| crystal | symmetry | system | experimental value | method | remark | result |
|---|---|---|---|---|---|---|
| VMo₂B₄ | Immm, No. 71 | - | - | r2SCAN meta-GGA | - | unscreened Drude plasma energy 5.10 eV; minimum principal-axis bare plasma energy ħω_p,min 4.72 eV; negative of the ratio of the real to the imaginary part of the permittivity at 633 nm 0.48; solar absorptance α_s (opaque) 35 %; luminous transmittance of a 10 nm thick film 27 %; hyperbolic window width 0.00 eV |
| LiIrPbH6 | F-43m | - | - | r2SCAN meta-GGA | - | splitting of the top two valence bands 1.48 eV |
| Y6Ir2AuTe3 | C2/m | - | - | r2SCAN+rVV10 | - | lightness in the CIE L*a*b* color space 61; colour parameter a* -1; b* -8; CIELAB chroma C* 8 |
| Sc₆Rh₇Al₁₆ | Fm3̄m, No. 225 | - | - | r2SCAN meta-GGA | - | ω_p 2.12 eV; Fermi-surface rms average of v_F 2.56 ×10⁵ m/s; interconnect figure of merit ρλ 31.2 ×10⁻¹⁶ Ω m² |
| Mn₃Ga₂O₈ | C2/m, No. 12 | - | - | r2SCAN+U | - | bulk modulus K 122 GPa |
| ZrFe₃Ge₂ | P6₃/mmc, No. 194 | - | - | r2SCAN meta-GGA | - | width of the photon-energy range with indefinite permittivity 0.00 eV; metric chroma (C*) 7; CIELAB L* 78; colour coordinate a* 2; b* 7; minimum plasma energy over polarizations 2.91 eV |
| Cs₃H₂F | Immm, No. 71 | under biaxial strain of +0.75% in the (001) plane | - | HSE06 hybrid DFT | - | calculated energy gap 3.76 eV |
| ordered PdGa₀.₂₅Al₀.₇₅ | R3, No. 146 | - | - | r2SCAN meta-GGA | - | enthalpy of formation -0.86 eV atom⁻¹ |
| Bi₂Se₃ | R3̄m, No. 166 | - | - | DEVSIM, from AMSET on HSE06's bands | with a gap too narrow to bar tunnelling | NMOS drive current 501 μA/μm |
| Cu3Si | Pmmn | - | Cu3Si (phase not stated): resistivity 53 μΩ cm (film, 293 K) | r2SCAN meta-GGA | - | electrical resistivity at 300 K 6.2 μΩ·cm |
| RbZnI₃ | C2/m, No. 12 | (001)-oriented surface, film thickness 5.8 Å | - | DFT-LDA | - | calculated lowest direct band-gap energy E_dir 3.825 eV |
| C15 ZrCo₂ | - | - | - | r2SCAN meta-GGA | - | density of states N(E) averaged over approximately E_F ± 0.2 eV 1.209 states/eV per atom |
| wurtzite GaN | - | complex of Ga-site Mg and N-site S (Mg_{Ga}–S_{N}) | - | HSE06 hybrid DFT | - | E_bind (positive = bound) for (Mg_{Ga}-S_{N})⁰ formed from Mg_{Ga}¹⁻ + S_{N}¹⁺ 0.64 eV |
| K₃TiBr₆ | P2₁/c, No. 14 | - | - | r2SCAN+U+rVV10 | - | energy above the convex hull 0.0 meV/atom; density 3.31 g cm⁻³ |
| In3Ga3PSb5 | Cm | - | - | HSE06 hybrid DFT | - | calculated widest gap in the density of states around E_F 0.464 eV; calculated electronic gap between occupied and empty levels 0.464 eV |
| TiGeTe₄ | Cmc2₁, No. 36 | - | - | HSE06 hybrid DFT | - | calculated energy gap 0.73 eV |
| BaRuO₄ | P2₁/c, No. 14 | - | - | r2SCAN meta-GGA | - | energy above the convex hull 2 meV/atom; cohesive energy (E_coh) 5.09 eV atom⁻¹; density 4.85 g cm⁻³ |
| EuPuF₆ | Fm3̄m, No. 225 | - | - | r2SCAN meta-GGA | - | volume 23.4 Å^3/atom |
| UO2Br | Cmcm | - | volume 20.63 Å³/atom (diffraction) | r2SCAN+rVV10 | - | volume 20.7 Å^3/atom |
| Sr₂ZnSbP | P2₁/m, No. 11 | at a temperature of 600 K | - | r2SCAN+rVV10 | - | median mean free path (MFP) of heat-conducting phonons 9.3 nm; median group velocity v_g of the heat carriers 1.9 km s⁻¹; median phonon lifetime (heat-carrying modes) 4.7 ps |
| La₂Ti₂O₅Se₂ | C2/m, No. 12 | electron carriers | - | r2SCAN+SOC | The undoped crystal's own electrons and holes change the coefficient by 10 μV/K or more up to 10¹⁹ per cm³ at 900 K, and the second set's often at heavier doping and lower temperature too. Those values hang on the gap, and on giving electrons and holes the same relaxation time. r2SCAN usually makes a gap too narrow. HSE06 gives these bands a gap of 1.50 eV | Seebeck coefficient at 900 K and a carrier concentration of 1e+18 cm⁻³ -90 uV/K; Seebeck coefficient at 900 K and a carrier concentration of 1e+19 cm⁻³ -472 uV/K; Seebeck coefficient at 900 K and a carrier concentration of 1e+20 cm⁻³ -307 uV/K; Seebeck coefficient at 900 K and a carrier concentration of 1e+21 cm⁻³ -141 uV/K |
| MgSnSb2 | I-42d | Mg on Sn's site | - | r2SCAN+rVV10 with HSE06 band edges | further charges may be stable | trap level E_t − E_v (2-/1-) 0.28 eV; trap depth E_c − E_t (2-/1-) 0.74 eV |
| BaAl4S7 | Pmn21 | S on Al's site, site 4b at 0.25 0.18 0.42, in the growth that favours it most | - | r2SCAN with HSE06 band edges | further charges may be stable | E_form at the VBM (q = +3) -0.07 eV; E_form at the VBM (q = +2) 0.44 eV; E_form at the VBM (q = +1) 0.97 eV; E_form at the VBM (q = 0) 2.03 eV; E_form at the VBM (q = -1) 3.49 eV; E_form at the VBM (q = -2) 6.15 eV |
| TiTaAl6 | P4/mmm | - | - | Eliashberg theory (on r2SCAN's linear response, with PBEsol's spin-orbit correction) | - | Sommerfeld constant from r2SCAN with any spin-orbit coupling correction included 5.05 mJ/(mol K²); T_c (anisotropic Eliashberg, r2SCAN, any SOC correction included) 0.0 K; λ 0.12; T_c (isotropic Migdal–Eliashberg) 0.0 K; product λ⟨ω²⟩ of EPC constant and mean square phonon frequency in r2SCAN, with any SOC correction 126 meV²; logarithmic moment ω_log of the Eliashberg spectral function at the r2SCAN level, after any spin-orbit correction 28.6 meV |